Computed values

According to PBE0, Ag₈GeS₆ in Pna2₁, orthorhombic has an energy of formation of -0.25 eV per atom. In experiments on Ag8GeS6 (Pna21), the formation enthalpy is -288 kJ/mol (at 298 K, by electromotive force measurements).

At the PBEsol level, La₄PtPd₃ intermetallic in Pmm2, orthorhombic shows an energy of formation of -0.86 eV per atom.

According to mBEEF, CdZrCu₄ intermetallic in F4̄3m, cubic has an energy of formation of -0.19 eV per atom.

According to r2SCAN+rVV10, the barium strontium magnesium oxide BaSr₂MgO in P4/mmm, tetragonal has an energy of formation of -1.17 eV per atom.

At the r2SCAN+rVV10 level, SrAuSbSe₃ in P2₁/m, monoclinic shows an energy of formation of -0.88 eV per atom.

According to r2SCAN+rVV10, the barium zirconium antimonide BaZrSb₂ in R3̄m, rhombohedral has an energy of formation of -1.02 eV per atom.

According to r2SCAN+rVV10, BaCeAgSe₂S in Cmcm, orthorhombic has an energy of formation of -1.86 eV per atom.

At the r2SCAN level, NdCr2Si2 in I4/mmm shows an energy of formation of -0.55 eV per atom.

At the r2SCAN+rVV10 level, CeCl₂F₂ in Cmmm, orthorhombic shows an energy of formation of -3.09 eV per atom.

According to mBEEF, ScRhCd4 in F-43m has an energy of formation of -0.12 eV per atom.

At the r2SCAN+rVV10 level, the rubidium cerium selenide Rb₂Ce₂Se₅ in Cmce, orthorhombic shows an energy of formation of -1.76 eV per atom.

According to LAK, Ca₄SiGe in R3̄m, rhombohedral (remark: doubtful: it includes the strain energy of another functional's geometry) has an energy of formation of -0.53 eV per atom.

At the r2SCAN+rVV10 level, Zr3SSe3Te2 in Cm (remark: doubtful: it includes the strain energy of another functional's geometry) shows an energy of formation of -1.44 eV per atom.

At the r2SCAN level, Tm9Fe10Ge10 in Immm shows an energy of formation of -0.57 eV per atom.

According to r2SCAN, ErSb₂O₄Cl in P4/mmm, tetragonal has an energy of formation of -2.24 eV per atom.

At the r2SCAN level, Mg3Pd2Sn in P4/mmm shows an energy of formation of -0.52 eV per atom.

According to r2SCAN, Mg₂Au₄AlSn intermetallic in R3̄m, rhombohedral has an energy of formation of -0.39 eV per atom.

At the r2SCAN level, BaZn₃GeN₄ in Cm, monoclinic shows an energy of formation of -0.33 eV per atom.

At the r2SCAN level, the sodium cobalt sulfide Na₂CoS₂ in Ibam, orthorhombic shows an energy of formation of -0.98 eV per atom.

According to PBEsol, the titanium niobium carbide TiNbC in P3m1, trigonal (superlattice period 1 + 1) has an energy of formation of -0.60 eV per atom.

According to LDA, Hg₂Zn₃Se₂Te₃ in R3m, rhombohedral has an energy of formation of -0.35 eV per atom.

According to r2SCAN, Nb₂Al₃Pt₃ intermetallic in Pmmn, orthorhombic has an energy of formation of -0.62 eV per atom.

At the LDA level, Ti₂V intermetallic in Cmcm, orthorhombic (remark: doubtful: it includes the strain energy of another functional's geometry) shows an energy of formation of 0.14 eV per atom.

At the r2SCAN level, Sr₃Pt₂Sn₂ intermetallic in Pbcm, orthorhombic shows an energy of formation of -0.93 eV per atom.